Task: estimate the r2SCAN result for PdSiS (Pca2₁).
Answer: ρ 5.61 g/cm³, E_compound − E_competing phases 154 meV atom⁻¹ and E_coh 4.47 eV per atom

Task: estimate the r2SCAN result for UHfC₂ (I4₁/amd).
Answer: ρ 13.03 g/cm³, E_coh 7.39 eV per atom and density of states at the Fermi level 0.539 per eV per atom

Task: estimate the PET-OMAD-S (machine-learned potential) result for Heusler TiCu₂In.
Answer: bulk modulus 125 GPa

Task: estimate the PBE result for ordered Ba₀.₅Sr₀.₅Mg₂Bi₂ (P3̄m1).
Answer: m_e* 0.03 m_0

Q: What does r2SCAN+rVV10 give for NaNbS₂ (P6̄m2)?
A: The largest principal effective mass of holes is 0.87 m_0, the separation ΔE between the top valence band and the next lower band at the hole band edge is 2.73 eV, the smallest vertical gap to the next band up among states near the conduction band edge is 0.94 eV and the minimum vertical separation between the two highest valence bands near the VBM is 2.62 eV.

Q: What does PET-OMat-S+D3(BJ) (machine-learned potential) give for Ga₂AlP₂Sb (Cm)?
A: The V/N is 22.7 A^3/atom.

Task: estimate the PBE+D3(BJ) result for BeZnS₂ (P3m1).
Answer: lowest zone-center optical phonon frequency (negative if imaginary) 108.1 cm-1

Q: What does HSE06 give for LiBa₂AlS₄ (P2₁/m)?
A: The computed minimum vertical gap between the valence and conduction bands is 3.31 eV.

Q: What does r2SCAN give for Pb₂Al₂Te₅ (P3̄m1) (element: Te)?
A: The average screening-induced shift of the tellurium 3d5/2 level is 0.75 eV.

Task: estimate the r2SCAN result for NaLi₅O₃ (Amm2).
Answer: formation energy -1.84 eV per atom

Task: estimate the r2SCAN result for Au₄Al (I4/m).
Answer: magnetic moment per atom 0.00 Bohr magnetons per atom

Q: What does r2SCAN, against HSE06's band edges give for substitutional Y on the Th site (YTh) in Th₂₁As₄O₃₆ (P6̄)?
A: The donor depth below E_c is 0.73 eV, the acceptor level above the VBM is 0.94 eV and the deepest defect level measured from the nearest band edge is 0.73 eV.

Task: estimate the r2SCAN result for hcp hafnium metal.
Answer: lowest zone-center optical phonon frequency (negative if imaginary) 87.74 cm-1

Task: estimate the PBE result for the (110) surface of fluorite-type LaH2 (Fm-3m).
Answer: surface formation energy 0.83 J m-2

Task: estimate the HSE (25% exact exchange in Si, 33% in Ge) defect energies with mass action result for Ge_(1−x)Si_x (x = 50%) doped with 10^19.5 cm⁻³ Ga and grown at 850 °C.
Answer: log10 of the p-type carrier density in 1/cm³ 19.50 and supersaturation (μ − μ_sat) -0.343 eV

Task: estimate the r2SCAN result for NiTa₂S₆ (C2/m).
Answer: ρ 5.63 g/cm³, E_compound − E_competing phases -7 meV atom⁻¹, E_coh 5.23 eV per atom and density of states at the Fermi level 0.13 per eV per atom

Task: estimate the PBE result for U₄B₁₅ (Amm2).
Answer: formation energy -0.38 eV per atom

Q: What does GW (G₀W₀@HSE06) give for K₂VO(O₂)₂F (Pnma) (start: HSE06)?
A: The computed VBM–CBM gap is 6.57 eV.

Task: estimate the B3LYP result for a neutral Pb-on-Ge antisite defect (PbGe) (next to 4 Si) in PbSi₄Ge₅ (I4̄) (30-atom cell).
Answer: computed widest gap in the density of states around E_F 1.425 eV and computed HOMO-LUMO gap 1.425 eV

Task: estimate the r2SCAN result for Ac₂Ru₂Al (Cmce).
Answer: ρ 9.56 g/cm³, E_compound − E_competing phases 86 meV atom⁻¹ and density of states at the Fermi level 0.55 per eV per atom

Task: estimate the PBEsol result for TiP-type ZrAs (P63/mmc).
Answer: basal-plane resistivity due to electron-phonon scattering at 300 K 27.06 μΩ-cm, phonon-limited resistivity along the c axis at 300 K 40.20 μΩ-cm, λ 0.206 and electron mean free path (EMFP) at 300 K 9.743 nm
In the lab, it shows a resistivity of 393 μΩ cm (powder, 300 K, four-lead).

Task: estimate the r2SCAN+rVV10 result for AuAsTe (P2₁3).
Answer: magnetic moment per atom 0.00 Bohr magnetons per atom

Task: estimate the PBEsol result for ordered TaAs₀.₂₅P₀.₇₅ (C2).
Answer: shear sound speed (polycrystalline) 3.248 km/s and Debye temperature from elastic constants 427.6 K

Q: What does r2SCAN+rVV10 give for Ag₂Fe₂Cr₃O₁₃ (C2)?
A: The ρ is 4.50 g/cm³, the E_compound − E_competing phases is 60 meV atom⁻¹ and the E_coh is 4.71 eV per atom.

Q: What does r2SCAN give for yttrium indate (P6₃/mmc)?
A: The magnetic moment per atom is 0.00 Bohr magnetons per atom.

Q: What does PBEsol give for body-centered cubic elemental sodium (at 8 GPa)?
A: The DOS near E_F (about ±0.2 eV) is 0.358 states/eV per atom, the avg. Fermi velocity v_F is 11.76 10⁵ m/s, the Voigt–Reuss–Hill shear modulus is 6.19 GPa, the Young's modulus E in the Hill approximation is 17.47 GPa, the elastic stiffness coefficient c11 is 35.37 GPa and the elastic stiffness coefficient c12 is 31.56 GPa.
In experiments on Na (Im-3m) at ambient pressure, the shear modulus is 2.53 GPa, the C11 is 7.4 GPa (single crystal, 293 K) and the C12 is 6.3 GPa (single crystal, 298 K). In experiments on Na (bcc, Im-3m) at ambient pressure, the Young's modulus is 6.8 GPa.

Q: What does r2SCAN give for aluminum orthovanadate (P4₂/mmc)?
A: The V/N is 10.5 A^3/atom.

Q: What does HSE06@PBE give for zincblende gallium monophosphide (F4̄3m)?
A: The computed minimum vertical band gap is 2.782 eV.
In experiments on it, the smallest direct gap is 2.78 eV (298 K, at zone centre).

Q: What does PBEsol give for ZrNi2Si2 (Fmmm)?
A: The cell parameter a is 5.281 angstrom, the unit-cell edge length b is 5.280 angstrom, the cell length c is 9.628 angstrom, the ρ is 6.550 g/cm³, the mean nearest-neighbor separation is 2.374 angstrom and the average distance d_avg from Zr to the 16 nearest atoms is 2.965 angstrom.

Q: What does r2SCAN give for Y₂CuAgSb₄ (I4̄2m) (no spin)?
A: The formation energy is -0.59 eV per atom.

Q: What does r2SCAN give for PtAlCu₂ (I4̄m2)?
A: The elastic stiffness coefficient c13 is 169.7 GPa, the elastic stiffness coefficient c33 is 225.3 GPa, the elastic stiffness coefficient c44 is 80.51 GPa, the Drude plasma energy ħω_p averaged over directions is 7.131 eV, the basal-plane Drude plasma energy ħω_p is 6.316 eV and the ω_p ∥ c is 8.530 eV.

Q: What does r2SCAN+D4 give for (POCl₃)(Cl₂)₂ (Cm)?
A: The V/N is 29.1 A^3/atom.